Computed values

We ran r2SCAN on Pd$_{2}$NiSc$_{3}$ in P$\bar{3}$m1 and found that its reflectivity (450 nm) is 29 %, its reflectivity (550 nm) is 41 %, its reflectivity (633 nm) is 51 % and its reflectivity (650 nm) is 53 %.

We ran r2SCAN+U+rVV10 on manganese(II) hexafluoroarsenate (Mn(AsF$_{6}$)$_{2}$) in P$\bar{1}$ and found that its average on-site plus induced spin moment μ$_{s}$ per Mn is 5 μ_B.

When MgAg6Au5 in C2/m is calculated with r2SCAN, the formation energy is -0.1 eV/atom.

When AlCuRbF$_{6}$ in Pnma is calculated with r2SCAN+U, the abs(C$_{Q}$) for Cu is 149 MHz, the maximum copper nuclear quadrupole resonance (NQR) frequency is 75.1 MHz, the aluminum electric field gradient (V$_{zz}$) is 1.57 ×10²¹ V/m², the Al quadrupolar asymmetry parameter η$_{Q}$ is 0.19, the abs(C$_{Q}$) for Al is 5.58 MHz and the maximum aluminum nuclear quadrupole resonance (NQR) frequency is 1.66 MHz.

When LiTa3O8 in C2/c is calculated with PBEsol, the average volume per atom is 11 A^3/atom. Measurements on it find a volume of 11.41 Å³/atom (diffraction).

We ran the Bethe-Salpeter equation (on r2SCAN's bands) on PdBaP$_{2}$O$_{7}$ in C2/m and found that its BSE-calculated electron–hole binding energy of the lowest-lying spin-singlet exciton is 2.810 eV, its splitting between the lowest singlet and the lowest bright exciton is 2311 meV, its energy of the first non-dark singlet exciton relative to the lowest singlet is 2311 meV and its exciton singlet–triplet splitting is 935.3 meV.

We ran r2SCAN+rVV10 on P6/mmm ThNi2(0001) on P-3m1 Mg3Sb2(10-11) and found that its shortest interatomic distance across the interface is 2.44 Å and its interface dipole (ID) is 1.58 eV.

When CsCuRhF6 in Imma is calculated with r2SCAN, the electron effective mass is 10.00 m0.

When BaAuGa2Si in Imm2 is calculated with r2SCAN, the imaginary dielectric function ε$_{2}$ (interband only) at 0.5 eV is 73, the imaginary dielectric function ε$_{2}$ (interband only) at 0.75 eV is 39, the imaginary dielectric function ε$_{2}$ (interband only) at 1 eV is 16, the imaginary dielectric function ε$_{2}$ (interband only) at 1.25 eV is 15, the imaginary dielectric function ε$_{2}$ (interband only) at 1.5 eV is 20 and the imaginary dielectric function ε$_{2}$ (interband only) at 2 eV is 24.

We ran r2SCAN on Ir$_{3}$RhLa$_{6}$ in P2$_{1}$/m and found that its rhodium electric field gradient (V$_{zz}$) is -6.56 ×10²¹ V/m² and its Rh quadrupolar asymmetry parameter η$_{Q}$ is 0.42.

We ran r2SCAN+U on inverse spinel cobalt ferrite in Imma and found that its maximum on-site magnetic moment is 3.96 μ_B, its magnetization is 0.47 T and its ferromagnetic stabilization energy relative to the lowest competing magnetic order is -206 meV per magnetic atom. Experimentally, CoFe2O4 (inverse spinel, Fd-3m) has a saturation magnetisation of 0.5 T (298 K).

We ran r2SCAN on Cu$_{9}$S$_{8}$ in Fm$\bar{3}$m and found that its Fermi-level density of states is 0.97 per eV per atom.

When Ga$_{2}$Rb$_{2}$Sb$_{2}$O$_{7}$ in P$\bar{3}$m1 is calculated with r2SCAN, the electron effective mass is 0.86 m0.

We ran r2SCAN on Pt$_{2}$SrSb$_{2}$ in I4/mmm and found that its average Bader volume per Sr atom is 19.9 Å³, its average Bader volume per Pt atom is 25.7 Å³ and its average Bader volume per Sb atom is 24.8 Å³.

When a (131)-oriented Pt$_{4}$Si surface in Cmmm (slab: large) is calculated with RPBE, the *CO adsorption energy ΔE from RPBE is -1.66 eV.

When Cu2CdGeSeS3 in Cm is calculated with r2SCAN, the largest thickness-shear coupling k² is 1.6 %, the largest effective e$_{31}$ of a substrate-clamped film is 0.23 C/m2 and the largest piezoelectric energy harvesting (PEH) figure of merit is 0.5 GPa.

We ran r2SCAN on AlCu$_{6}$Y$_{2}$ in P$\bar{3}$m1 and found that its average Bader volume per Y atom is 15.1 Å³, its average Bader volume per Cu atom is 16.7 Å³ and its average Bader volume per Al atom is 13.1 Å³.

When Pt$_{3}$Er in Pm$\bar{3}$m is calculated with SCAN, the formation energy is -1.2 eV/atom. Experiment gives it a formation enthalpy of -374.4 kJ/mol (powder, direct synthesis calorimetry).

We ran r2SCAN shifted to the HSE06 gap on NaPuO$_{5}$As in C2/c and found that its threshold energy for direct absorption of 1 per micrometer is 3.25 eV, its theoretical onset energy in excess of the band gap E$_{g}$ is 0.41 eV, its threshold energy for direct absorption of 10 per micrometer is 3.38 eV, its coefficient of direct absorption for 589 nm light is 0.00 per μm and its ideal PCE at 0.5 μm absorber thickness (direct transitions only) is 2.4 %.

When Ba4TiIr2O10 in Cmc21 is calculated with r2SCAN shifted to the HSE06 gap, the theoretical onset energy in excess of the band gap E$_{g}$ is 0.11 eV, the threshold energy for direct absorption of 10 per micrometer is 3.05 eV, the coefficient of direct absorption for 589 nm light is 4.0 per μm and the ideal PCE at 0.5 μm absorber thickness (direct transitions only) is 22.5 %.

We ran r2SCAN on AlAu$_{6}$Ti$_{5}$ in Immm and found that its ρ × λ (worst axis) is 26.6 ×10⁻¹⁶ Ω m² and its spin polarization P of the electric current is -30 %.

When TbWO4Br in P-1 is calculated with r2SCAN, the elastic modulus c$_{45}$ is 2.3 GPa, the elastic modulus c$_{46}$ is 3.7 GPa and the elastic modulus c$_{56}$ is 2.2 GPa.

We ran r2SCAN on Ga$_{5}$FeSc$_{3}$ in Amm2 and found that its nearest-neighbour Fe–Ga distance is 2.48 Å, its minimum Ga–Ga interatomic distance is 2.59 Å and its nearest-neighbour Sc–Ga distance is 2.78 Å.

We ran r2SCAN on CaIr2Ga3 in Cmcm and found that its Ca 3d partial density of states at the Fermi level per eV per Ca atom is 0.41, its Ir 5d partial density of states at the Fermi level per eV per Ir atom is 0.47, its Ga 4s partial density of states at the Fermi level per eV per Ga atom is 0.032 and its Ga 4p partial density of states at the Fermi level per eV per Ga atom is 0.29.